| Crystal | Symmetry | Theory | Birefringence | RI | experimental value |
|---|---|---|---|---|---|
| KPbIO6 | P312 | HSE06, of the electrons alone, at long wavelengths | 0.328 | 1.739 | - |
| Ba₃ZrS₅ | No. 123 | r²SCAN, of the electrons alone, at long wavelengths | 0.151 | 2.426 | - |
| Li₂WO₄ | No. 5 | r²SCANh, of the electrons alone, at long wavelengths | 0.132 | 1.903 | Li2WO4 (R-3): refractive index = 1.658 (powder, at 589 nm, in the basal plane, grain immersion) |
| SrCa2O3 | P-3m1 | r²SCAN0, of the electrons alone, at long wavelengths | 0.001 | 1.797 | - |
| Ca₄MnTe₅ | No. 82 | HSE06, on the structure from r²SCAN+rVV10, of the electrons alone, at long wavelengths | 0.001 | 2.050 | - |
| RbBaTiTaO₆ | No. 194 | r²SCAN, of the electrons alone, at long wavelengths | 0.090 | 2.215 | - |
| RuTa₂O₆ | No. 136 | r²SCAN, of the electrons alone, at long wavelengths | 0.361 | 2.835 | - |
| CsGaS₂-mC16 | No. 15 | r²SCAN, of the electrons alone, at long wavelengths | 0.227 | 1.878 | - |